Simulation summary

- MgCu$_2$S$_2$ (C2): DFT-r2SCAN volume 18.7 A^3/atom
- zircon-type HfSiO$_4$: DFT-r2SCAN volume 10.8 A^3/atom; vs lab value: volume = 10.73 Å³/atom (diffraction)
- Ti2ReGa (Fm-3m): DFT-r2SCAN volume 15.2 A^3/atom
- W$_2$Rb$_3$F$_9$ (R3m): r²SCAN+U volume 17.4 A^3/atom